With PBEsol, we obtain for D03 Mg3Y a lowest optical-branch frequency at the BZ center (negative for an imaginary mode) of 175.2 cm-1, an α_V/3 (300 K) of 17.90 ppm/K, a heat-capacity-weighted average of the mode Grüneisen parameters at 300 K of 1.387, a molar heat capacity at constant pressure and 300 K of 97.20 J/(mol K) and a 298.15 K entropy of 132.84 J/(mol K). With r2SCAN, we obtain for Ca2Ir (space group Fm-3m) a lowest optical-branch frequency at the BZ center (negative for an imaginary mode) of 145.0 cm-1, an α_V/3 (300 K) of 12.66 ppm/K, a heat-capacity-weighted average of the mode Grüneisen parameters at 300 K of 1.281, a molar heat capacity at constant pressure and 300 K of 74.52 J/(mol K) and a 298.15 K entropy of 119.73 J/(mol K). Calculations on BaS3 (space group Cmcm) with PET-OMAD-S (machine-learned potential) yield a lowest optical-branch frequency at the BZ center (negative for an imaginary mode) of 56.57 cm-1, an α_V/3 (300 K) of 28.08 ppm/K, a heat-capacity-weighted average of the mode Grüneisen parameters at 300 K of 1.501, a molar heat capacity at constant pressure and 300 K of 94.76 J/(mol K) and a 298.15 K entropy of 144.64 J/(mol K). Calculations on AuAsO4 (space group C2/c) with PET-OMAD-S (machine-learned potential) (remark: doubtful: it relaxed to a cell whose proportions differ from the given one's by over 8%) yield a lowest optical-branch frequency at the BZ center (negative for an imaginary mode) of 77.42 cm-1, an α_V/3 (300 K) of 0.453 ppm/K, a heat-capacity-weighted average of the mode Grüneisen parameters at 300 K of 0.014, a molar heat capacity at constant pressure and 300 K of 109.80 J/(mol K) and a 298.15 K entropy of 129.42 J/(mol K). Calculations on Nb2CrCu (space group Fm-3m) with r2SCAN yield a lowest optical-branch frequency at the BZ center (negative for an imaginary mode) of 178.2 cm-1, an α_V/3 (300 K) of 7.320 ppm/K, a heat-capacity-weighted average of the mode Grüneisen parameters at 300 K of 1.636, a molar heat capacity at constant pressure and 300 K of 96.92 J/(mol K) and a 298.15 K entropy of 130.96 J/(mol K). With r2SCAN, we obtain for MgTiIrAl (space group F-43m) a lowest optical-branch frequency at the BZ center (negative for an imaginary mode) of 175.2 cm-1, an α_V/3 (300 K) of 8.974 ppm/K, a heat-capacity-weighted average of the mode Grüneisen parameters at 300 K of 1.794, a molar heat capacity at constant pressure and 300 K of 89.20 J/(mol K) and a 298.15 K entropy of 102.28 J/(mol K). With PBEsol, we obtain for rhombohedral ScCuO2 a lowest optical-branch frequency at the BZ center (negative for an imaginary mode) of 131.6 cm-1, a linear thermal expansivity normal to the c-axis at 300 K of 5.918 ppm/K, a linear expansion coefficient α_∥c at 300 K of -2.720 ppm/K, a heat-capacity-weighted average of the mode Grüneisen parameters at 300 K of 0.494, a molar heat capacity at constant pressure and 300 K of 78.76 J/(mol K) and a 298.15 K entropy of 88.56 J/(mol K). With r2SCAN, we obtain for Pd2AuIn (space group P4/mmm) a lowest optical-branch frequency at the BZ center (negative for an imaginary mode) of 95.56 cm-1, an α_V/3 (300 K) of 14.01 ppm/K, a heat-capacity-weighted average of the mode Grüneisen parameters at 300 K of 2.683, a molar heat capacity at constant pressure and 300 K of 100.76 J/(mol K) and a 298.15 K entropy of 165.44 J/(mol K). Calculations on Ti2TaBi (space group P4/mmm) with PBEsol yield a lowest optical-branch frequency at the BZ center (negative for an imaginary mode) of 102.6 cm-1, an α_V/3 (300 K) of 9.953 ppm/K, a linear thermal expansivity normal to the c-axis at 300 K of 8.128 ppm/K, a linear expansion coefficient α_∥c at 300 K of 13.60 ppm/K, a heat-capacity-weighted average of the mode Grüneisen parameters at 300 K of 1.818 and a molar heat capacity at constant pressure and 300 K of 98.00 J/(mol K). Calculations on NbGe2 (space group I4/mmm) with PBEsol yield a lowest optical-branch frequency at the BZ center (negative for an imaginary mode) of 166.4 cm-1, an α_V/3 (300 K) of 9.390 ppm/K, a linear thermal expansivity normal to the c-axis at 300 K of 9.374 ppm/K, a linear expansion coefficient α_∥c at 300 K of 9.422 ppm/K, a heat-capacity-weighted average of the mode Grüneisen parameters at 300 K of 1.778 and a molar heat capacity at constant pressure and 300 K of 72.18 J/(mol K). Calculations on YAlO3 (space group P21/m) with r2SCAN yield a lowest optical-branch frequency at the BZ center (negative for an imaginary mode) of 92.43 cm-1, an α_V/3 (300 K) of 3.561 ppm/K, a heat-capacity-weighted average of the mode Grüneisen parameters at 300 K of 0.675, a molar heat capacity at constant pressure and 300 K of 90.10 J/(mol K) and a 298.15 K entropy of 80.80 J/(mol K). In experiments on YAlO3 (Pnma), the heat capacity is 91.3 J/(mol K) (298 K, quoted from Aggarwal et al.). In experiments on YAlO3 (perovskite, Pnma), the linear thermal expansion coefficient is 9 10⁻⁶/K (single crystal). Calculations on TiCu2 (space group P6/mmm) with PET-OMAD-S (machine-learned potential) yield a lowest optical-branch frequency at the BZ center (negative for an imaginary mode) of 60.30 cm-1, an α_V/3 (300 K) of 15.25 ppm/K, a linear thermal expansivity normal to the c-axis at 300 K of 13.24 ppm/K, a linear expansion coefficient α_∥c at 300 K of 19.27 ppm/K, a heat-capacity-weighted average of the mode Grüneisen parameters at 300 K of 2.040 and a molar heat capacity at constant pressure and 300 K of 71.85 J/(mol K). Calculations on BaMg2P2 (space group Fddd) with r2SCAN yield a lowest optical-branch frequency at the BZ center (negative for an imaginary mode) of 44.29 cm-1, an α_V/3 (300 K) of 11.56 ppm/K, a heat-capacity-weighted average of the mode Grüneisen parameters at 300 K of 1.251, a molar heat capacity at constant pressure and 300 K of 114.50 J/(mol K) and a 298.15 K entropy of 153.25 J/(mol K). With r2SCAN, we obtain for MoAs2 (space group C2/m) (pressure: 5 GPa) a lowest optical-branch frequency at the BZ center (negative for an imaginary mode) of 147.6 cm-1, an α_V/3 (300 K) of 6.897 ppm/K, a heat-capacity-weighted average of the mode Grüneisen parameters at 300 K of 1.526, a molar heat capacity at constant pressure and 300 K of 70.20 J/(mol K) and a 298.15 K entropy of 84.51 J/(mol K). With r2SCAN, we obtain for CaZrN2 (space group R-3m) a lowest optical-branch frequency at the BZ center (negative for an imaginary mode) of 132.6 cm-1, an α_V/3 (300 K) of 8.776 ppm/K, a linear thermal expansivity normal to the c-axis at 300 K of 8.823 ppm/K, a linear expansion coefficient α_∥c at 300 K of 8.682 ppm/K, a heat-capacity-weighted average of the mode Grüneisen parameters at 300 K of 1.871 and a molar heat capacity at constant pressure and 300 K of 80.16 J/(mol K). With PET-OMAD-S (machine-learned potential), we obtain for RhAsTe (space group P213) a lowest optical-branch frequency at the BZ center (negative for an imaginary mode) of 91.47 cm-1, an α_V/3 (300 K) of 8.472 ppm/K, a heat-capacity-weighted average of the mode Grüneisen parameters at 300 K of 1.567, a molar heat capacity at constant pressure and 300 K of 71.25 J/(mol K) and a 298.15 K entropy of 95.91 J/(mol K).